Simulation summary

Q: What does r²SCAN+U give for monoclinic Dy1 Fe1 Ge2 O7 (C2/m, no. 12)?
A: The cell volume per atom is 12 Å^3/atom.
When Dy1 Fe1 Ge2 O7 (P21/m) is measured, the volume is 12.25 Å³/atom (diffraction).

Task: estimate the DFT (r2SCAN) result for cubic Ba1 Na3 O12 Ta4 (Im-3, no. 204).
Answer: cell volume per atom 12 Å^3/atom

Task: estimate the PET-OMat-S (machine-learned potential) result for tetragonal Fe3 Ti2 Y1 (P4/mmm, no. 123).
Answer: cell volume per atom 15 Å^3/atom

Task: estimate the BEEF-vdW result for rhombohedral Al3 Sc2 Zn1 (R-3m, no. 166).
Answer: cell volume per atom 18 Å^3/atom